First-principles data

Calculations on CaRhTeO6 (space group P-31c) with DFT-r2SCAN yield a calculated E_g (direct) of 0.37 eV and a calculated electronic band gap E_g with SOC included of 0.22 eV.

Calculations on TeO2 (tellurium(IV) oxide) (space group Pmc21) with DFT-HSE06 yield a calculated E_g (direct) of 4.31 eV, a calculated electronic band gap E_g with SOC included of 4.27 eV and a calculated minimum direct band gap with spin-orbit coupling of 4.29 eV. As measured, TeO2 (alpha-TeO2 (paratellurite), P41212) has a smallest direct gap of 3.79 eV (powder, diffuse reflectance spectroscopy). As measured, TeO2 (amorphous) has an optical gap of 3.79 eV (bulk glass).

With DFT-HSE06, we obtain for IrVO5 (space group C2/c) a calculated E_g (direct) of 1.34 eV.

Calculations on PaPuCl5 (space group P21/m) with DFT-HSE06 yield a calculated E_g (direct) of 0.68 eV.